First-principles data

tetragonal gadolinium thiophosphate (#142)
functional: an estimate of Ce³⁺'s light (PBEsol ΔSCF and a learned potential's force constants)
Ce(III) luminescence Stokes shift (est.): 0.41 eV
estimated spectral width of each of the two luminescence bands of trivalent cerium at 300 K: 256 meV